* trigonal zirconium tungsten nitride (ZrWN) [P3m1]: PBEsol lowest ω_opt(Γ) (< 0 if imaginary) 135.3 cm^-1
* c-BN: rVV10 theoretical bandgap 4.66 eV [experiment: band gap = 6.1 eV (zinc blende, indirect)]
* tetragonal MnThSbN [P4/nmm]: r2SCAN theoretical smallest valence-to-conduction band separation at the same k-point 0.87 eV
* orthorhombic barium magnesium hydride (BaMgH4) [Cmcm]: r2SCAN+rVV10 magnetic moment per atom 0.00 Bohr magnetons per atom
* beta-CrHgO4: an optimally tuned hybrid with spin-orbit coupling theoretical bandgap 2.87 eV
* MgIrBi [F-43m]: r2SCAN modulus of rigidity (G) 31 GPa, Young modulus 84 GPa
* rhombohedral calcium nitride (Ca2N) [R-3m], 3 GPa: PBE DOS near E_F (about ±0.2 eV) 0.308 states/eV per atom, Fermi-surface average of v_F 4.495 10⁵ m/s, direction-averaged ω_p 2.750 eV, free-carrier plasma energy in the ab plane 3.276 eV, Drude ħω_p (c-axis component) 1.109 eV, (ρλ)_avg over directions 29.73 10⁻¹⁶ Ω m² [experiment: Ca2N (R-3m) at ambient pressure: plasma energy = 2.78 eV (Drude-Lorentz fit to reflectivity)]
* orthorhombic InAgOCl2 [Pmmn]: r2SCAN+rVV10 density 5.10 g/cm^3, energy above the convex hull of competing phases 27 meV per atom, cohesive energy per atom 3.53 eV atom⁻¹
* hexagonal intermetallic Sc4AlSn [P-6m2]: PBE theoretical bandgap 0.00 eV
* rhombohedral sodium yttrium cobalt oxide (Na2YCo3O8) [R-3m], double counting: following, kelvin: 600: PBEsol+DMFT at 600 K, paramagnetic charge gap of the paramagnetic DMFT solution 0.0 eV, largest screened local moment along one axis from paramagnetic DMFT 0.6 μB, largest DMFT instantaneous local moment m_inst along the spin quantisation axis 1.41 μB
* zinc telluride (ZnTe), -0.5% (110) biaxial strain: PBEsol+D3(BJ) hole eff. mass (directional harmonic avg.) 0.195 m₀, E(ε) − E(0) 0.449 meV per atom, mean in-plane normal stress in the tension-positive convention -0.523 GPa [experiment: unstrained ZnTe (zincblende, F-43m): hole mass = 0.65 m_e (300 K)]
* trigonal lithium palladium rhodium fluoride (LiPdRhF6) [P-31c]: PBE density 4.91 g/cm^3, energy above the convex hull of competing phases -9 meV per atom, cohesive energy per atom 3.73 eV atom⁻¹
* RaSr2Ca [P4/mmm]: anisotropic Eliashberg theory in PBEsol superconducting transition temperature from anisotropic Eliashberg theory 0.0 K
* SrNbO3 [Pnma]: PBEsol logarithmic average phonon frequency ω_log 31.9 meV, λ⟨ω²⟩ 493 meV²
* RbNbB2O6 [Pmn21]: r2SCAN optical permittivity ε_opt 3.16, minimum optical phonon frequency at q = 0 13 cm^-1, highest Γ-point phonon frequency including LO–TO splitting 1535 cm^-1
* orthorhombic thorium rhodium carbide (ThRhC2) [Amm2]: r2SCAN mean atomic volume 14.5 Å^3/atom
* ScCN2H(CN2) [Cm]: r2SCAN mean atomic volume 12.2 Å^3/atom
* Li8Se3S [Pm-3m]: HSE06+D3(BJ) (remark: doubtful: it includes the strain energy of another functional's geometry) mixing enthalpy with respect to Fm-3m Li2S and Fm-3m Li2Se 4.899 meV per atom
* tetragonal PtThPo [P4/nmm]: r2SCAN magnetic moment per atom 0.00 Bohr magnetons per atom
* orthorhombic rubidium zirconium oxide (Rb2ZrO3) [Cmc21]: r2SCAN density 4.39 g/cm^3, energy above the convex hull of competing phases -48 meV per atom, cohesive energy per atom 5.28 eV atom⁻¹
* tetragonal intermetallic YScCu2Al [P42/mnm]: r2SCAN theoretical bandgap 0.00 eV
* orthorhombic intermetallic LiLuSn2 [Cmcm]: r2SCAN magnetic moment per atom 0.00 Bohr magnetons per atom
* rhombohedral thallium oxide (Tl2O) [R-3m], free-standing 2D crystal, 3-layer: PET-OMat-S+D3(BJ) (machine-learned potential) energy of cleavage 0.40 J/m²
* tetragonal intermetallic FeAl3 [P42/mnm]: r2SCAN density 3.73 g/cm^3, energy above the convex hull of competing phases 10 meV per atom, cohesive energy per atom 4.07 eV atom⁻¹ [experiment: FeAl3 (C2/m): density = 3.896 g/cm³]
* tetragonal NbTi2CN2 [I4/mmm]: PET-MAD-S 1.6 (machine-learned potential) shear modulus (VRH average) 160.8 GPa, Young's modulus (Voigt–Reuss–Hill average) 400.1 GPa, C11 462.2 GPa, C12 209.4 GPa, C13 109.7 GPa, C33 566.0 GPa
* zincblende SiGe [F-43m], -0.5% (001) biaxial strain: GW (G0W0 from LDA) theoretical lowest direct bandgap 2.296 eV
* cubic iridium silicide (IrSi2) [Fm-3m], (111) facet, d_slab = 6.6 Å: PET-OMat-S (machine-learned potential) surface formation energy 0.95 J/m²
* orthorhombic calcium cobalt vanadium oxide (Ca2CoVO5) [Ima2]: r2SCAN+U density 4.08 g/cm^3, energy above the convex hull of competing phases 72 meV per atom
* B2NP [Amm2]: LDA shear modulus (VRH average) 79.07 GPa, Young's modulus (Voigt–Reuss–Hill average) 205.4 GPa, Poisson's ratio (Hill) 0.299, polycrystalline longitudinal sound velocity 10.15 km s⁻¹, transverse elastic wave velocity in the polycrystal 5.434 km s⁻¹, elastic Debye temperature θ_D 829.8 K
* brizziite (NaSbO3): PBEsol mean atomic volume 13.2 Å^3/atom [experiment: volume = 12.92 Å³/atom (diffraction)]
* tetragonal intermetallic Ti4WMoAl2 [P4/mmm]: r2SCAN mean atomic volume 15.9 Å^3/atom
* tetragonal rubidium oxide (RbO2) [I4/mmm]: PBEsol lowest ω_opt(Γ) (< 0 if imaginary) 147.2 cm^-1